* LaPtSb (P63mc): DFT-HSE06 calculated band gap with spin-orbit coupling 0.00 eV
* orthorhombic Ta6Mo5Sb (#71): DFT-r2SCAN calculated band gap with spin-orbit coupling 0.00 eV
* La3PtIn (P21/m): DFT-r2SCAN calculated band gap with spin-orbit coupling 0.00 eV
* YSnOS2 (P4/nmm): DFT-HSE06 calculated band gap with spin-orbit coupling 0.00 eV
* tetragonal Ag16Cu8AsP7S32 (#82): r2SCANh calculated band gap with spin-orbit coupling 1.97 eV, density 4.59 g/cm³, energy above competing phases 9 meV/atom
* monoclinic Ca2LaYTe4 (#10): DFT-HSE06 calculated band gap with spin-orbit coupling 0.00 eV
* monoclinic Sc2HfNb3N6 (#12): DFT-r2SCAN calculated band gap with spin-orbit coupling 0.00 eV
* tetragonal Pt6GaSb (#123): DFT-HSE06 calculated band gap with spin-orbit coupling 0.00 eV
* monoclinic Mn2AgAu8 (#12): DFT-r2SCAN calculated band gap with spin-orbit coupling 0.00 eV
* monoclinic YAu6Ga2 (#12): DFT-r2SCAN calculated band gap with spin-orbit coupling 0.00 eV
* tetragonal Hf2NiPdCu2Ga2 (#115): DFT-r2SCAN calculated band gap with spin-orbit coupling 0.00 eV
* monoclinic Rh2Pt8Zn (#12): DFT-r2SCAN calculated band gap with spin-orbit coupling 0.00 eV
* monoclinic La6FeAu2 (#14): DFT-r2SCAN calculated band gap with spin-orbit coupling 0.00 eV
* α-Al2O3, temperature: 300, bands: hse06, carriers: electrons, doping: 19: derived from HSE06 and from r2SCAN's bands fitted to HSE06's (with spin-orbit coupling) calculated band gap with spin-orbit coupling 8.10 eV [observed: band gap = 8.8 eV]
* TlCu12In6Al5S24 (P1): r2SCANh calculated band gap with spin-orbit coupling 0.81 eV, density 4.40 g/cm³, energy above competing phases 27 meV/atom
* Cu2ZnSi0.5Sn0.5S4 (#31), randomly mixed alloy: DFT-HSE06 calculated band gap with spin-orbit coupling 1.76 eV, calculated gap bowing 0.74 eV [observed: undoped Cu2ZnSi0.5Sn0.5S4 (alloy, I-4): band gap = 1.7 eV (optical gap)]
* ScxBi1−xVO4 (x = 0.625) (#141), randomly mixed alloy: DFT-HSE06 calculated band gap with spin-orbit coupling 3.69 eV
* LiPuNb2N4 (P2/m): DFT-r2SCAN calculated band gap with spin-orbit coupling 0.00 eV
* tetragonal ZrPd2Pt (#123): DFT-r2SCAN calculated band gap with spin-orbit coupling 0.00 eV
* monoclinic CaSnTe2 (#15), gap: HSE06, wavelength: 1064, thickness: 500: HSE06 (with r2SCAN's spin-orbit coupling added) calculated band gap with spin-orbit coupling 1.56 eV, calculated excess of the least direct gap over the band gap with spin-orbit coupling 0.08 eV
* cubic Sc2AgSn (#225): DFT-r2SCAN calculated band gap with spin-orbit coupling 0.00 eV
* CuInxB1−xS2 (x = 0.875) (#122), randomly mixed alloy: DFT-HSE06 calculated band gap with spin-orbit coupling 1.37 eV
* SnxGe1−xO2 (x = 0.381) (#136), randomly mixed alloy: DFT-HSE06 calculated band gap with spin-orbit coupling 3.14 eV, calculated gap bowing 1.10 eV
* triclinic Ag3Au4Sn2 (#2): DFT-r2SCAN calculated band gap with spin-orbit coupling 0.00 eV
* tetragonal Pd5PbSi (#123): DFT-r2SCAN calculated band gap with spin-orbit coupling 0.00 eV
* monoclinic GaSnS3 (#4): DFT-HSE06 calculated band gap with spin-orbit coupling 0.00 eV
* tetragonal Rh2HfIn (#139): DFT-r2SCAN calculated band gap with spin-orbit coupling 0.00 eV
* monoclinic Y6PtSe5 (#12): DFT-HSE06 calculated band gap with spin-orbit coupling 0.00 eV
* rhombohedral PaPt2Zn (#166): DFT-r2SCAN calculated band gap with spin-orbit coupling 0.00 eV
* orthorhombic Ca7PbTi16O40 (#42): r2SCANh calculated band gap with spin-orbit coupling 3.83 eV, density 3.82 g/cm³, energy above competing phases 26 meV/atom
* monoclinic K2Tl2Te2S (#12): r2SCAN+rVV10 calculated band gap with spin-orbit coupling 0.00 eV
* rhombohedral Li4Y3BiSe8 (#166): DFT-HSE06 calculated band gap with spin-orbit coupling 2.13 eV